Calculated properties

r²SCAN gives orthorhombic Ni3Ge2 [Pmma, #51] a plasma frequency of 4.2 eV, a Fermi velocity vF (rms) of 0.41 ×10⁶ m/s, an electronic density of states N(EF) for both spin directions of 0.50 per eV per atom, an EPC constant λ of 0.32, an electron-phonon coupling parameter for transport of 0.36 and an energy below which phonons contribute 50% of the transport coupling constant λtr of 13 meV.
r²SCAN gives LiTbCu2P2 [P-3m1] a plasma frequency along the a axis of 1.9 eV and a plasma energy along the c axis of 2.1 eV.
PBEsol + SOC predicts that tetragonal BaCuIn2Sn [I4mm, #107] has a plasma frequency of 4.7 eV, a Fermi velocity vF (rms) of 0.73 ×10⁶ m/s, an electronic density of states N(EF) for both spin directions of 0.40 per eV per atom, an EPC constant λ of 0.40, an electron-phonon coupling parameter for transport of 0.39 and an energy below which phonons contribute 50% of the transport coupling constant λtr of 10 meV.
PBEsol + SOC predicts that trigonal Sc2PtAuGe2 [P3m1, #156] has a plasma frequency along the a axis of 3.8 eV and a plasma energy along the c axis of 2.9 eV.
PBEsol gives Mn3PtN antiperovskite a plasma energy ħω_p per spin of 1.8 eV, a N(EF) per spin of 0.59 per eV per atom, an electron–phonon coupling constant λ for each spin channel of 0.81 and a transport electron-phonon coupling constant for each spin channel of 0.81.
PBEsol + SOC gives Co3SnGe2 [P6/mmm] a plasma frequency of 5.0 eV, a Fermi velocity vF (rms) of 0.62 ×10⁶ m/s, an electronic density of states N(EF) for both spin directions of 0.35 per eV per atom, an EPC constant λ of 0.25, an electron-phonon coupling parameter for transport of 0.21 and an energy below which phonons contribute 50% of the transport coupling constant λtr of 15 meV.
r²SCAN gives orthorhombic Ba2PdPtIn4 [Amm2, #38] a plasma frequency along the a axis of 3.9 eV, a Drude plasma frequency along b of 3.8 eV and a plasma energy along the c axis of 3.5 eV.
PBEsol + SOC predicts that half-Heusler MgPdSb [F-43m, #216] has a plasma frequency of 6.0 eV, a Fermi velocity vF (rms) of 0.82 ×10⁶ m/s, an electronic density of states N(EF) for both spin directions of 0.41 per eV per atom, an EPC constant λ of 0.34, an electron-phonon coupling parameter for transport of 0.33 and an energy below which phonons contribute 50% of the transport coupling constant λtr of 14 meV.
r²SCAN predicts that Pb [Fm-3m] has a plasma frequency of 9.4 eV, a Fermi velocity vF (rms) of 1.46 ×10⁶ m/s, an electronic density of states N(EF) for both spin directions of 0.49 per eV per atom, an EPC constant λ of 1.63, an electron-phonon coupling parameter for transport of 1.47 and an energy below which phonons contribute 50% of the transport coupling constant λtr of 4.6 meV. Experimentally, it has a plasma energy of 7.36 eV (from a Drude fit to permittivity) and an electron–phonon coupling constant of 1.55 (inversion of superconducting tunnelling spectra).
r²SCAN predicts that tetragonal La2Au3GaAl4 [P-4m2, #115] has a plasma frequency of 4.8 eV, a Fermi velocity vF (rms) of 0.72 ×10⁶ m/s, an electronic density of states N(EF) for both spin directions of 0.35 per eV per atom, an EPC constant λ of 0.36, an electron-phonon coupling parameter for transport of 0.37 and an energy below which phonons contribute 50% of the transport coupling constant λtr of 11 meV.
PBEsol gives NiCu [P4/nmm] a ħω_p (majority spin) of 4.8 eV, a N(EF) for majority spin of 0.20 per eV per atom, an electron-phonon coupling strength in the majority-spin channel of 0.071, an electron–phonon transport coupling constant λtr for majority-spin carriers of 0.072, a minority-spin plasma energy of 2.9 eV and a N(EF) for minority spin of 1.33 per eV per atom.
PBEsol gives orthorhombic YRh4Si2 [Pnma, #62] a plasma frequency of 2.2 eV, a Fermi velocity vF (rms) of 0.26 ×10⁶ m/s, an electron–phonon coupling-weighted log-average phonon energy ħω_log of 15 meV, a ħω̄_2 of 21 meV, an Eliashberg function moment 2∫ω α²F(ω) dω of 110 meV² and a λ-weighted median phonon energy of 15 meV.
PBEsol + SOC gives Ni3In2Sn [P6/mmm] a plasma frequency along the a axis of 3.5 eV and a plasma energy along the c axis of 6.8 eV.
r²SCAN gives pyrite-type palladium diselenide a plasma frequency of 3.5 eV, a Fermi velocity vF (rms) of 0.39 ×10⁶ m/s, an electronic density of states N(EF) for both spin directions of 0.62 per eV per atom, an EPC constant λ of 0.84, an electron-phonon coupling parameter for transport of 0.82 and an energy below which phonons contribute 50% of the transport coupling constant λtr of 12 meV.
r²SCAN gives Y2Mg2Ru [I4/mmm] a plasma frequency of 4.5 eV, a Fermi velocity vF (rms) of 0.64 ×10⁶ m/s, an electronic density of states N(EF) for both spin directions of 0.46 per eV per atom, an EPC constant λ of 0.22, an electron-phonon coupling parameter for transport of 0.21 and an energy below which phonons contribute 50% of the transport coupling constant λtr of 17 meV.
r²SCAN gives trigonal Zr10Ga6C [P-31m, #162] a plasma frequency of 2.3 eV, a Fermi velocity vF (rms) of 0.23 ×10⁶ m/s, an electron–phonon coupling-weighted log-average phonon energy ħω_log of 13 meV, a ħω̄_2 of 18 meV, an Eliashberg function moment 2∫ω α²F(ω) dω of 220 meV² and a λ-weighted median phonon energy of 14 meV.
r²SCAN gives rhombohedral scandium trialuminide [R-3m, #166] a plasma frequency of 4.2 eV, a Fermi velocity vF (rms) of 0.64 ×10⁶ m/s, an electronic density of states N(EF) for both spin directions of 0.27 per eV per atom, an EPC constant λ of 0.22, an electron-phonon coupling parameter for transport of 0.22 and an energy below which phonons contribute 50% of the transport coupling constant λtr of 29 meV.
r²SCAN gives rhombohedral Sc8CN3 [R-3m, #166] a plasma frequency of 3.3 eV, a Fermi velocity vF (rms) of 0.35 ×10⁶ m/s, an electronic density of states N(EF) for both spin directions of 0.57 per eV per atom, an EPC constant λ of 0.27, an electron-phonon coupling parameter for transport of 0.29 and an energy below which phonons contribute 50% of the transport coupling constant λtr of 34 meV.
r²SCAN gives cubic Er3Ni6Ga2 [Im-3m, #229] a plasma frequency of 2.2 eV, a Fermi velocity vF (rms) of 0.22 ×10⁶ m/s, an electronic density of states N(EF) for both spin directions of 0.59 per eV per atom, an EPC constant λ of 0.44, an electron-phonon coupling parameter for transport of 0.40 and an energy below which phonons contribute 50% of the transport coupling constant λtr of 15 meV.
r²SCAN gives cubic HfRuIrIn [F-43m, #216] a plasma frequency of 1.6 eV, a Fermi velocity vF (rms) of 0.39 ×10⁶ m/s, an electron–phonon coupling-weighted log-average phonon energy ħω_log of 16 meV, a ħω̄_2 of 20 meV, an Eliashberg function moment 2∫ω α²F(ω) dω of 13 meV² and a λ-weighted median phonon energy of 19 meV.
r²SCAN gives hexagonal LaAuIn [P-62m, #189] a plasma frequency along the a axis of 2.1 eV and a plasma energy along the c axis of 3.7 eV.
r²SCAN gives tetragonal Sc2Rh5SiB2 [P4/mbm, #127] a plasma frequency along the a axis of 1.4 eV and a plasma energy along the c axis of 5.3 eV.
r²SCAN gives trigonal In2Te [P-3m1, #164] a plasma frequency of 4.5 eV, a Fermi velocity vF (rms) of 0.91 ×10⁶ m/s, an electronic density of states N(EF) for both spin directions of 0.29 per eV per atom, an EPC constant λ of 0.56, an electron-phonon coupling parameter for transport of 0.55 and an energy below which phonons contribute 50% of the transport coupling constant λtr of 8.5 meV.